Computed values

[r2SCAN] titanium cobalt telluride (Ti3CoTe) (P2_1/m): ρλ product along the least favorable axis = 46.6 ×10⁻¹⁶ Ω m², degree of spin polarization of the current = -24 %
[r2SCAN] MnNi4Al3 intermetallic (R-3m): mean atomic volume = 11.8 Å³/atom
[r2SCAN] Hf12W3Ir49 intermetallic (Fm-3m): magnetic moment per atom = 0.00 μB per atom
[r2SCAN+rVV10 with HSE06 band edges] tungsten sulfide (WS2) (P-6m2), substitutional praseodymium impurity at the tungsten site (PrW), site 1a at 0 0 0 (remark: further charges may be stable): ZPL energy for electron capture by the 0 charge state = 1.40 eV, lattice relaxation energy for electron capture by the 0 charge state = 0.03 eV, luminescence band maximum for radiative capture of an electron by the defect with charge 0 = 1.37 eV, emission FWHM at room temperature for electron capture in charge state 0 = 0.09 eV
[r2SCAN+rVV10] lead(100)/hafnium disulfide monolayer junction: energy per unit area to separate the interface into unrelaxed slabs = 0.425 J/m², vertical distance between the monolayer and the surface = 3.094 Å, contact work function = 3.973 eV, ΔE_vac on adding the sheet = 1.120 eV
[r2SCAN] SrHfGeO5 (C2/c), at 600 K: Λ_median of heat-carrying phonons = 2.3 nm, median heat-carrier speed = 2.4 km s⁻¹, median phonon lifetime (heat-carrying modes) = 1.1 ps
[r2SCAN+rVV10] francium potassium telluride (FrKTe5) (Cm): formation enthalpy = -0.61 eV per atom
[r2SCAN+rVV10] platinum(111)/tungsten mononitride (0001) interface: interface separation energy = 7.14 J/m², shortest interfacial contact distance = 2.67 Å, contact potential difference = 0.48 eV
[r2SCAN+rVV10] barium silver indium telluride (BaAgInTe3) (P2_1/m): elastic modulus c46 = 0.8 GPa
[r2SCAN] calcium hafnium oxide (CaHfO3) (R-3c) (remark: has imaginary modes; without LO-TO splitting): ω_max(Γ) = 816 cm-1
[r2SCAN+rVV10] lanthanum hexaboride (111)/zinc gallate (111) interface: shortest interfacial contact distance = 1.59 Å, interface dipole potential step ΔV = 2.11 eV
[r2SCAN+D3(BJ)-ATM] potassium silver hafnium selenide (KAg3HfSe4) (P-43m): lowest optical-branch frequency at the BZ center (negative for an imaginary mode) = 33.10 cm-1, mean high-frequency relative permittivity = 4.827, mean long-wavelength refractive index = 2.197, birefringence Δn (ne − no) = 0.000
[a dielectric-dependent hybrid with spin–orbit coupling] β-(AlxGa1−x)2O3 (x = 0.625)/β-(AlxGa1−x)2O3 (x = 0.125) heterojunction, pseudomorphic on β-Al1.25Ga0.75O3(−201) (remark: this method failed a lab check: barrier for holes): valence-band edge of β-Al1.25Ga0.75O3 above that of β-Al0.25Ga1.75O3 = -0.288 eV
[r2SCAN+rVV10] Ca3Au2Bi2 intermetallic (Cmmm): wavelength at the reflectance minimum = 460 nm, minimum reflectance of the dip = 40 %
[PET-OMat-S (machine-learned potential)] As3 Hf4 Mg4 Sb1 (Amm2): formation enthalpy = -0.49 eV per atom
[r2SCAN] pyrochlore Cd2Os2O7: site-averaged Os spin moment (incl. induced contributions) = 2.19 Bohr magnetons
[PET-OMat-S (machine-learned potential)] Ni6SiGa (P4/mmm): mean atomic volume = 11.1 Å³/atom
[r2SCAN] cesium rubidium palladium oxide (CsRbPd2O4) (Amm2): number of electrons in occupied 5p states per Cs atom = 5.9, occupied Cs 5p band center relative to the Fermi level = -7.68 eV, number of electrons in occupied 4p states per Rb atom = 6.0, occupied Rb 4p band center relative to the Fermi level = -10.44 eV, number of electrons in occupied 4d states per Pd atom = 8.2, occupied Pd 4d band center relative to the Fermi level = -2.86 eV
[r2SCAN] Ba3Ag9In2 (Immm): calculated Eg = 0.00 eV
[r2SCAN+U] CaAgFeF6 (P42nm): Fe–F nearest-neighbor distance = 1.94 Å, Ca–F nearest-neighbor distance = 2.24 Å, Ag–F nearest-neighbor distance = 2.36 Å
[r2SCAN] As1 O1 Pu1 Zn1 (R-3m): magnetic moment per atom = 1.25 μB per atom
[G0W0 with spin-orbit coupling] titanium tin oxide (Ti2SnO6) (P-31m): calculated Eg = 3.65 eV
[r2SCAN+U] iron vanadium oxide (FeV3O8) (P-1): incompressibility = 163 GPa
[GW (G0W0 from r2SCAN)] langasite-type La3Ga5SnO14: calculated smallest direct band-gap energy Eg,dir = 5.88 eV, quasiparticle weight at the valence band maximum = 0.77, Z factor at the conduction band edge = 0.84, calculated SOC-corrected band gap = 5.79 eV, calculated direct band gap with SOC = 5.88 eV [experiment: band gap = 4.6 eV (langasite family), band gap = 4.6 eV (UV-vis absorption edge)]